First-principles data

[r2SCAN+U] monoclinic Fe3CrO6 (iron chromium oxide) (space group C2): density = 4.77 g/cm³, energy above competing phases = 91 meV/atom
[DFT-PBE] orthorhombic intermetallic Ba2AuBi4 (space group Amm2): net moment = 0.00 μB/atom
[DFT-PBEsol] tetragonal CdZn2O3 (cadmium zinc oxide) (space group I-4m2): lattice constant a = 3.317 Å, lattice constant c = 14.37 Å, density = 6.117 g/cm³, mean distance to the nearest neighbour = 2.015 Å
[r2SCAN+rVV10] orthorhombic CsHgCl3 (cesium mercury chloride) (space group Pmm2): energy of formation = -1.49 eV/atom
[MACE-MPA-0+D3(BJ) (machine-learned potential)] trigonal B1 Ga1 P2 (space group P3m1): energy of formation = -0.14 eV/atom
[DFT-PBE] orthorhombic MnCrO4 (manganese chromium oxide) (space group Cmcm): volume = 12.4 Å³/atom; vs measured: volume = 12.84 Å³/atom (298 K, diffraction)
[DFT-PBEsol] cubic MgNiP (magnesium nickel phosphide) (space group F-43m): density of states within about 0.2 eV of the Fermi level = 0.519 states/eV per atom, mean Fermi velocity = 5.626 10⁵ m/s, shear modulus (Hill average) = 40.78 GPa, Young's modulus (Hill average) = 109.6 GPa, elastic constant C11 = 178.6 GPa, elastic constant C12 = 86.36 GPa
[r2SCAN+U fit to orders, Monte Carlo] goethite (FeO(OH)) (space group Pnma), transition: Néel: Néel temperature by the fit to orders = 364 K; vs measured: Néel temperature = 393 K (by SQUID magnetometry, on several aligned single crystals)